{"compound": "MnFe8Co3Pd4", "space_group": "P4mm", "method": "DFT (PBEsol)", "magnetic moment per atom [Bohr magnetons per atom]": 1.73}
{"compound": "ZrSiSe", "space_group": "P4/nmm", "method": "DFT (PBEsol)", "magnetic moment per atom [Bohr magnetons per atom]": 0.00}
{"compound": "Zr5CuBi3", "space_group": "P63/mcm", "method": "r2SCAN+rVV10", "magnetic moment per atom [Bohr magnetons per atom]": 0.00}
{"compound": "In1 Ir1 S3", "space_group": "No. 141", "method": "r2SCAN+rVV10", "magnetic moment per atom [Bohr magnetons per atom]": 0.00}
{"compound": "Mn1 Pd7", "space_group": "No. 65", "method": "DFT (r2SCAN)", "magnetic moment per atom [Bohr magnetons per atom]": 0.82}
{"compound": "Hg2 O4 Ti1", "space_group": "No. 70", "method": "r2SCAN+U", "magnetic moment per atom [Bohr magnetons per atom]": 0.00}
{"compound": "Ca2 Mo1 O6 Ta1", "space_group": "No. 12", "method": "r2SCAN+U", "magnetic moment per atom [Bohr magnetons per atom]": 0.00}
{"compound": "Mn4 Pd7 Pt1", "space_group": "No. 2", "method": "DFT (r2SCAN)", "magnetic moment per atom [Bohr magnetons per atom]": 0.00}
{"compound": "Ag2 Mg1 Se4 Sn1", "space_group": "No. 121", "method": "r2SCAN+rVV10", "magnetic moment per atom [Bohr magnetons per atom]": 0.00}
{"compound": "CsCl-type VFe", "method": "DFT (r2SCAN)", "magnetic moment per atom [Bohr magnetons per atom]": 0.41, "measured": "saturation moment per atom = 0.41 μB (saturation magnetisation)"}
{"compound": "Cu1 Hf3 O24 V8", "space_group": "No. 2", "method": "hybrid DFT (HSE06)", "magnetic moment per atom [Bohr magnetons per atom]": 0.00}
{"compound": "Au2 Y1 Zn9", "space_group": "No. 141", "method": "DFT (r2SCAN)", "magnetic moment per atom [Bohr magnetons per atom]": 0.00}
{"compound": "PdTa2O6", "space_group": "Immm", "method": "r2SCAN+rVV10", "magnetic moment per atom [Bohr magnetons per atom]": 0.00}
{"compound": "beta-silicon nitride", "method": "DFT (r2SCAN)", "magnetic moment per atom [Bohr magnetons per atom]": 0.00}
{"compound": "A15 Ti3Au", "method": "DFT (r2SCAN)", "magnetic moment per atom [Bohr magnetons per atom]": 0.00}
{"compound": "Ir2 Ni1 Rh1", "space_group": "No. 25", "method": "DFT (r2SCAN)", "magnetic moment per atom [Bohr magnetons per atom]": 0.00}